[DFT (PBEsol)] cubic IrNb3 in Pm-3n: lowest optical phonon at the zone centre (negative if imaginary) = 109.9 cm⁻¹, mean linear thermal expansion coefficient at 300 K = 5.419 10⁻⁶/K, mean Grüneisen parameter at 300 K = 1.634, heat capacity at constant pressure at 300 K = 97.04 J/(mol K), entropy at 298.15 K = 132.76 J/(mol K)
[PET-OMAD-S (machine-learned potential)] wurtzite ZnSe in P63mc: lowest optical phonon at the zone centre (negative if imaginary) = 54.42 cm⁻¹, mean linear thermal expansion coefficient at 300 K = 8.922 10⁻⁶/K, thermal expansion coefficient across the c axis at 300 K = 8.996 10⁻⁶/K, thermal expansion coefficient along the c axis at 300 K = 8.775 10⁻⁶/K, mean Grüneisen parameter at 300 K = 0.969, heat capacity at constant pressure at 300 K = 47.70 J/(mol K); vs measured: ZnSe (F-43m): linear thermal expansion coefficient = 7.1 10⁻⁶/K (300 K), linear thermal expansion coefficient = 7 10⁻⁶/K (300 K); ZnSe (sphalerite, F-43m): heat capacity = 49 J/(mol K); ZnSe (zincblende, F-43m): linear thermal expansion coefficient = 7.6 10⁻⁶/K, Grüneisen parameter = 0 (low-temperature limit, from thermal expansion)
[r2SCAN meta-GGA] orthorhombic LuHfB4 in Pmmm: lowest optical phonon at the zone centre (negative if imaginary) = 150.2 cm⁻¹, mean linear thermal expansion coefficient at 300 K = 5.402 10⁻⁶/K, mean Grüneisen parameter at 300 K = 1.332, heat capacity at constant pressure at 300 K = 101.52 J/(mol K), entropy at 298.15 K = 91.26 J/(mol K)
[DFT (PBEsol)] tetragonal AlIn3As4 in I-42m: lowest optical phonon at the zone centre (negative if imaginary) = 54.81 cm⁻¹, mean linear thermal expansion coefficient at 300 K = 4.340 10⁻⁶/K, mean Grüneisen parameter at 300 K = 0.534, heat capacity at constant pressure at 300 K = 187.44 J/(mol K), entropy at 298.15 K = 291.68 J/(mol K)
[r2SCAN meta-GGA] orthorhombic Sc3S in Cmcm: lowest optical phonon at the zone centre (negative if imaginary) = 129.3 cm⁻¹, mean linear thermal expansion coefficient at 300 K = 11.78 10⁻⁶/K, mean Grüneisen parameter at 300 K = 1.339, heat capacity at constant pressure at 300 K = 95.84 J/(mol K), entropy at 298.15 K = 115.12 J/(mol K)
[PET-OMAD-S (machine-learned potential)] cubic PbSr2 in Fm-3m: lowest optical phonon at the zone centre (negative if imaginary) = 85.27 cm⁻¹, mean linear thermal expansion coefficient at 300 K = 19.24 10⁻⁶/K, mean Grüneisen parameter at 300 K = 1.243, heat capacity at constant pressure at 300 K = 75.60 J/(mol K), entropy at 298.15 K = 160.56 J/(mol K)
[DFT (PBEsol)] monoclinic HgCdMgS3 in Cm: lowest optical phonon at the zone centre (negative if imaginary) = 36.90 cm⁻¹, mean linear thermal expansion coefficient at 300 K = 2.566 10⁻⁶/K, mean Grüneisen parameter at 300 K = 0.293, heat capacity at constant pressure at 300 K = 137.16 J/(mol K), entropy at 298.15 K = 213.72 J/(mol K)
[r2SCAN meta-GGA] tetragonal GeSiS4 in I-4: lowest optical phonon at the zone centre (negative if imaginary) = 113.2 cm⁻¹, mean Grüneisen parameter at 300 K = 0.534, heat capacity at constant pressure at 300 K = 127.08 J/(mol K), entropy at 298.15 K = 153.06 J/(mol K)
[PET-OMAD-S (machine-learned potential)] GeSi3 in Fmm2: lowest optical phonon at the zone centre (negative if imaginary) = 115.4 cm⁻¹, mean linear thermal expansion coefficient at 300 K = 3.722 10⁻⁶/K, mean Grüneisen parameter at 300 K = 0.528, heat capacity at constant pressure at 300 K = 84.04 J/(mol K), entropy at 298.15 K = 96.08 J/(mol K)
[DFT (PBEsol)] cubic PtLaSb in F-43m: lowest optical phonon at the zone centre (negative if imaginary) = 92.22 cm⁻¹, mean linear thermal expansion coefficient at 300 K = 12.02 10⁻⁶/K, mean Grüneisen parameter at 300 K = 2.230, heat capacity at constant pressure at 300 K = 74.79 J/(mol K), entropy at 298.15 K = 133.77 J/(mol K)
[PET-OMAD-S (machine-learned potential)] tetragonal MnTa3 in P4/mmm: lowest optical phonon at the zone centre (negative if imaginary) = 120.2 cm⁻¹, mean linear thermal expansion coefficient at 300 K = 6.950 10⁻⁶/K, mean Grüneisen parameter at 300 K = 1.681, heat capacity at constant pressure at 300 K = 96.28 J/(mol K), entropy at 298.15 K = 142.64 J/(mol K)
[DFT (PBEsol)] orthorhombic Al5GaP3As3 in Pmm2: lowest optical phonon at the zone centre (negative if imaginary) = 70.47 cm⁻¹, mean linear thermal expansion coefficient at 300 K = 3.375 10⁻⁶/K, mean Grüneisen parameter at 300 K = 0.482, heat capacity at constant pressure at 300 K = 259.3 J/(mol K), entropy at 298.15 K = 308.4 J/(mol K)
[r2SCAN meta-GGA] orthorhombic PdZr in Cmcm: lowest optical phonon at the zone centre (negative if imaginary) = 103.4 cm⁻¹, mean linear thermal expansion coefficient at 300 K = 8.365 10⁻⁶/K, mean Grüneisen parameter at 300 K = 1.704, heat capacity at constant pressure at 300 K = 49.62 J/(mol K), entropy at 298.15 K = 77.40 J/(mol K)
[r2SCAN meta-GGA] rhombohedral Ba4SiGe in R-3m: lowest optical phonon at the zone centre (negative if imaginary) = 49.06 cm⁻¹, mean linear thermal expansion coefficient at 300 K = 17.27 10⁻⁶/K, mean Grüneisen parameter at 300 K = 1.215, heat capacity at constant pressure at 300 K = 149.70 J/(mol K), entropy at 298.15 K = 296.52 J/(mol K)
[PET-OMAD-S (machine-learned potential)] chalcopyrite InCuS2: lowest optical phonon at the zone centre (negative if imaginary) = 65.36 cm⁻¹, mean linear thermal expansion coefficient at 300 K = 5.316 10⁻⁶/K, mean Grüneisen parameter at 300 K = 0.630, heat capacity at constant pressure at 300 K = 92.00 J/(mol K), entropy at 298.15 K = 136.56 J/(mol K)
[r2SCAN meta-GGA] orthorhombic BiAl2SbO8 in Cmmm: lowest optical phonon at the zone centre (negative if imaginary) = 105.9 cm⁻¹, mean linear thermal expansion coefficient at 300 K = 4.476 10⁻⁶/K, mean Grüneisen parameter at 300 K = 1.034, heat capacity at constant pressure at 300 K = 211.4 J/(mol K), entropy at 298.15 K = 176.6 J/(mol K)
[DFT (PBEsol)] cubic TaTi3N in Pm-3m: lowest optical phonon at the zone centre (negative if imaginary) = 185.4 cm⁻¹, mean linear thermal expansion coefficient at 300 K = 5.625 10⁻⁶/K, mean Grüneisen parameter at 300 K = 1.287, heat capacity at constant pressure at 300 K = 107.35 J/(mol K), entropy at 298.15 K = 123.70 J/(mol K)
[DFT (PBEsol)] orthorhombic NiW2B2 in Immm: lowest optical phonon at the zone centre (negative if imaginary) = 160.1 cm⁻¹, mean linear thermal expansion coefficient at 300 K = 5.492 10⁻⁶/K, mean Grüneisen parameter at 300 K = 1.787, heat capacity at constant pressure at 300 K = 99.25 J/(mol K), entropy at 298.15 K = 102.15 J/(mol K)
[DFT (PBEsol)] anti-K2NiF4-type Ca4As2O: lowest optical phonon at the zone centre (negative if imaginary) = 103.8 cm⁻¹, mean linear thermal expansion coefficient at 300 K = 16.17 10⁻⁶/K, thermal expansion coefficient across the c axis at 300 K = 7.945 10⁻⁶/K, thermal expansion coefficient along the c axis at 300 K = 32.63 10⁻⁶/K, mean Grüneisen parameter at 300 K = 1.734, heat capacity at constant pressure at 300 K = 164.92 J/(mol K)
[DFT (PBEsol)] rhombohedral RhIr in R-3m: lowest optical phonon at the zone centre (negative if imaginary) = 132.0 cm⁻¹, mean linear thermal expansion coefficient at 300 K = 6.762 10⁻⁶/K, thermal expansion coefficient across the c axis at 300 K = 6.319 10⁻⁶/K, thermal expansion coefficient along the c axis at 300 K = 7.649 10⁻⁶/K, mean Grüneisen parameter at 300 K = 2.382, heat capacity at constant pressure at 300 K = 49.54 J/(mol K)
[PET-OMAD-S (machine-learned potential)] orthorhombic Ga2B4N3P3 in C222: lowest optical phonon at the zone centre (negative if imaginary) = 131.4 cm⁻¹, mean linear thermal expansion coefficient at 300 K = 5.098 10⁻⁶/K, mean Grüneisen parameter at 300 K = 1.099, heat capacity at constant pressure at 300 K = 192.2 J/(mol K), entropy at 298.15 K = 155.8 J/(mol K)
[DFT (PBEsol)] Mg2Ge in P4/nmm: lowest optical phonon at the zone centre (negative if imaginary) = 102.6 cm⁻¹, mean linear thermal expansion coefficient at 300 K = 22.38 10⁻⁶/K, thermal expansion coefficient across the c axis at 300 K = 26.94 10⁻⁶/K, thermal expansion coefficient along the c axis at 300 K = 13.26 10⁻⁶/K, mean Grüneisen parameter at 300 K = 1.811, heat capacity at constant pressure at 300 K = 73.29 J/(mol K); vs measured: Mg2Ge (Fm-3m): linear thermal expansion coefficient = 15 10⁻⁶/K (300 K), linear thermal expansion coefficient = 15 10⁻⁶/K (300 K, quoted from Chung et al.), Grüneisen parameter = 1.46 (polycrystal, 295 K, macroscopic value from thermal expansion and calorimetry), heat capacity = 16.62 cal/(mol K) (298 K)
[r2SCAN meta-GGA] Lu2Se3 in C2/m: lowest optical phonon at the zone centre (negative if imaginary) = 52.46 cm⁻¹, mean linear thermal expansion coefficient at 300 K = 10.62 10⁻⁶/K, mean Grüneisen parameter at 300 K = 1.034, heat capacity at constant pressure at 300 K = 121.60 J/(mol K), entropy at 298.15 K = 198.25 J/(mol K)
[DFT (PBEsol)] tetragonal PdV in P4/mmm: lowest optical phonon at the zone centre (negative if imaginary) = 171.1 cm⁻¹, mean linear thermal expansion coefficient at 300 K = 9.377 10⁻⁶/K, mean Grüneisen parameter at 300 K = 2.151, heat capacity at constant pressure at 300 K = 48.82 J/(mol K), entropy at 298.15 K = 62.04 J/(mol K)